Computed values

[r2SCAN] orthorhombic CaPtIn₃ intermetallic (Pnma): per-atom electron population of the occupied Pt(5d) states = 9.1, normalized first moment of the occupied Pt 5d projected density of states about EF = -3.54 eV, per-atom electron population of the occupied In(5s) states = 1.2, normalized first moment of the occupied In 5s projected density of states about EF = -5.71 eV, per-atom electron population of the occupied In(5p) states = 2.3, normalized first moment of the occupied In 5p projected density of states about EF = -3.08 eV
[PBEsol] orthorhombic manganese tetraboride (Immm), under biaxial strain of -2.4% in the (100) plane: volume per atom = 6.9 Å³ per atom; vs experiment: unstrained MnB4 (C2/m): volume = 7.33 Å³/atom (diffraction)
[PET-OMat-S (machine-learned potential)] rhombohedral Ge₃C (R-3m), cell parameters taken from Si₃C: lowest zone-center optical phonon frequency (negative if imaginary) = 17.36 cm-1
[r2SCAN+rVV10] monoclinic silver gallium bromide (AgGa₂Br₈) (C2/m): minimum Ga–Br interatomic distance = 2.28 Å, minimum Ag–Br interatomic distance = 2.63 Å
[r2SCAN+SOC] monoclinic BaSc₂Si₃O₁₀ (P2₁/m), electron transport (remark: The electrons are so heavy that they may hop rather than move in bands, which the calculation assumes): 300 K Seebeck coefficient when doped to 1e+18 carriers per cubic centimeter = -808 μV/K, 300 K Seebeck coefficient when doped to 1e+19 carriers per cubic centimeter = -609 μV/K, 300 K Seebeck coefficient when doped to 1e+20 carriers per cubic centimeter = -411 μV/K, 300 K Seebeck coefficient when doped to 1e+21 carriers per cubic centimeter = -212 μV/K
[r2SCAN+U] Bi2FeInO6 (R3): per-atom electron population of the occupied Bi(6s) states = 1.7, occupied Bi 6s band centre relative to the VBM = -8.25 eV, per-atom electron population of the occupied Bi(6p) states = 1.3, occupied Bi 6p band centre relative to the VBM = -3.41 eV, per-atom electron population of the occupied Fe(3d) states = 5.6, occupied Fe 3d band centre relative to the VBM = -5.65 eV
[HSE06] D022 MoNi3 (I4/mmm): lowest zone-center optical phonon frequency (negative if imaginary) = 192.6 cm-1
[r2SCAN+rVV10 with HSE06 band edges] trigonal Sb₂Te(0001)/cubic CeO₂(111) contact (remark: this method failed a lab check: a barrier's change between two metals on one substrate): n-type Schottky barrier = 1.08 eV, p-type Schottky barrier = 2.40 eV
[r2SCAN+U] Sm-211 (BaSm₂CuO₅): total magnetic moment without the 4f contribution = 0.00 μB per formula unit
[LDA] trigonal IrPd₁₁Au₄Sn₁₃Sb₃ (P3m1): net magnetic moment μ = 0.00 μB per atom
[r2SCAN] NbNi6Al (P4/mmm): electronic density of states at the Fermi level N(EF) = 0.15 per eV per atom
[BEEF-vdW] tetragonal Ti₃Au intermetallic (P4/mmm): electronic density of states near the Fermi level (within about 0.2 eV) = 1.041 states/eV per atom, average band velocity magnitude at EF = 2.014 10⁵ m/s
[r2SCAN] gallium monoselenide, Cl_Se in a sheet, 1 out of 18: unit cell dimension a = 3.806 Å, thickness t measured between outermost atomic centres = 4.762 Å, mean distance between the dopant and its 3 nearest neighbours = 2.553 Å, areal strain based on area per atom = 1.398 %
[r2SCAN+rVV10] monoclinic C₁₄H₁₅N₃OS (P2₁): principal component of the electric field gradient at the oxygen site = -14.6 ×10²¹ V/m², asymmetry parameter η of the O EFG tensor = 0.35, size of the O NMR quadrupolar coupling CQ = 9.02 MHz, frequency of the uppermost O NQR line = 2.64 MHz, principal component of the electric field gradient at the sulfur site = 15.9 ×10²¹ V/m², asymmetry parameter η of the S EFG tensor = 0.44
[r2SCAN+U] triclinic TlPuO₃(SeO₃) (P1): net magnetic moment μ = 0.00 μB per atom
[r2SCAN] Li2TlNO4 (I-42m): lowest zone-center optical phonon frequency (negative if imaginary) = 47.84 cm-1, average electronic part of the relative permittivity = 3.840, directionally averaged long-wavelength refractive index = 1.960, extraordinary minus ordinary refractive index = -0.002